Computed values

- monoclinic InSbTe3 in P21/m: r²SCAN+rVV10 average volume per atom 32.2 Å³ per atom
- Mo2Ru3Ni in P3m1, +0.75% shear strain between [11-20] and [1-100]: HISS density of states within about 0.2 eV of the Fermi energy 0.715 states/eV per atom, energy relative to the unstrained structure 0.229 meV/atom, shear stress 0.757 GPa
- tetragonal Mg2NF in I41/amd, evaluated at temperature T = 300 K: r2SCAN lattice thermal conductivity along the a axis 16 W/m·K, b-direction phonon thermal conductivity kph 16 W/m·K, phonon thermal conductivity parallel to c 11 W/m·K
- protoamphibole Mg7Si8O22F2: r2SCAN E_hull 0.0 meV/atom, cohesion energy 6.04 eV/atom, crystal density 2.94 g cm⁻³
- tetragonal Cr4C5 in I4/m: r2SCAN ΔHf 0.52 eV/atom
- orthorhombic MnFeO3 in Ibca: r²SCAN+U me* 4.70 m_e
- orthorhombic FeVO4 in Cmcm: r²SCAN+U average volume per atom 11.9 Å³ per atom [expt.: volume 11.86 Å³/atom (diffraction)]
- monoclinic SrYO in C2/m: r2SCAN ΔHf -2.09 eV/atom
- tetragonal TaO2 in I41/a, evaluated at temperature T = 300 K: r2SCAN κL along a in a single 100 nm grain 4.9 W/m·K, phonon thermal conductivity in the b direction inside one 100 nm grain 4.9 W/m·K, phonon thermal conductivity in the c direction inside one 100 nm grain 7.4 W/m·K
- CsNa2BiBr6 in R3: PBEsol+D3(BJ) hole effective mass (harmonic mean over directions) 2.580 m_e
- VMn4Mo5 in P4/mmm: r2SCAN (remark: doubtful: a missing or small moment may come from starting with too little spin, or none) average volume per atom 13.3 Å³ per atom
- 1T-SnSeS, Sb substituting for Sn (Sb_Sn), defect formation energy minimized over growth conditions: r²SCAN+rVV10 with HSE06 band edges defect formation energy ΔHD,q (q = +1, EF = EV) -0.47 eV
- monoclinic SrScO(AsO4) in C2/c: r2SCAN ε∞ 3.40, vibrational part of the static dielectric constant 10.3, refr. index 1.85, double refraction 0.141, sub-bandgap reflectance 0.088, high-frequency polarizability α∞ 11.7 Å³ per formula unit
- orthorhombic LiYbSb in Pnma, Mn in dilute solid solution: r2SCAN (remark: it replaces Yb) dissolution energy at saturation 0.60 eV, misfit volume ΔV -8.0 Å³ per solute atom, μ_solute 4.5 μ_B
- trigonal KLiWBr6 in P-31c: r²SCAN+U+rVV10 W local moment 1.41 μ_B
- LaPd4CuSn2 in R-3m, 119Sn Mössbauer spectrum: r2SCAN Sn IS vs. CaSnO3 or SnO2 1.60 mm/s, QS(Sn) -0.47 mm/s, principal component of the electric field gradient at the tin site 5.65 ×10²¹ V/m², η of the EFG at Sn 0.00